r2SCAN gives Cu<sub>4</sub>Pt<sub>3</sub> (Imm2) a mean atomic volume of 13.3 Å3/atom.
r2SCAN gives CaY2O4 (Pnma) a mean atomic volume of 13.8 Å3/atom.
r2SCAN predicts that AsORuY (P4/nmm) has a mean atomic volume of 16.3 Å3/atom.
r²SCAN+rVV10 predicts that Cl<sub>8</sub>Pb<sub>3</sub>Rb<sub>2</sub> (C2/m) has a mean atomic volume of 35.9 Å3/atom.
PET-OMat-S (machine-learned potential) predicts that InPS<sub>4</sub> (I-4) has a mean atomic volume of 26.3 Å3/atom. When InPS4 (I-4) is measured, the volume is 23.87 Å³/atom (diffraction).
PBEsol predicts that ordered Rb<sub>0.5</sub>Cs<sub>0.5</sub>ScS<sub>2</sub> (P-6m2) has a mean atomic volume of 24.2 Å3/atom.
r²SCAN+rVV10 predicts that Y2TaTe5 (P-1) has a mean atomic volume of 32.1 Å3/atom.
PBEsol predicts that BaCuLaO<sub>4</sub> (I4mm) (+2% biaxial strain in the (001) plane) has a mean atomic volume of 13.9 Å3/atom.
r²SCAN+rVV10 gives I<sub>6</sub>MgU (C2/c) a mean atomic volume of 40.6 Å3/atom.
r2SCAN predicts that GeMgO<sub>6</sub>Y<sub>2</sub> (R-3) has a mean atomic volume of 10.9 Å3/atom.
r²SCAN+U gives Cs<sub>4</sub>F<sub>10</sub>Mn<sub>3</sub> (I4/mmm) a mean atomic volume of 17.7 Å3/atom.
r²SCAN+U predicts that Cr<sub>2</sub>FeO<sub>8</sub>Rb (Pnma) has a mean atomic volume of 14.6 Å3/atom.